DFT (PBEsol) gives chromous oxide (space group P4₂/mmc, No. 131) (remark: not the ground state) a volume per atom of 11.2 Å^3/atom.

HSE06 hybrid DFT predicts that Pb₃C (space group Cmme, No. 67) has a volume per atom of 25.9 Å^3/atom.

r2SCAN+rVV10 predicts that CsHI₄ (space group P1̄, No. 2) has a volume per atom of 42.5 Å^3/atom.

r2SCAN meta-GGA predicts that AgV2O6 (space group P-1) has a volume per atom of 11.6 Å^3/atom.

r2SCAN meta-GGA gives Ti₃InO (space group Imma, No. 74) a volume per atom of 15.0 Å^3/atom.

AM05 predicts that L21 MnFe₂Si has a volume per atom of 10.5 Å^3/atom. Experiment gives it a volume of 10.92 Å³/atom (diffraction).

SevenNet-0 (machine-learned potential) gives Pt₃Se₈ (space group R3̄, No. 148) a volume per atom of 21.1 Å^3/atom.

DFT (PBEsol) gives Sc₄Pd₃Zn (space group P4/mmm, No. 123) a volume per atom of 17.5 Å^3/atom.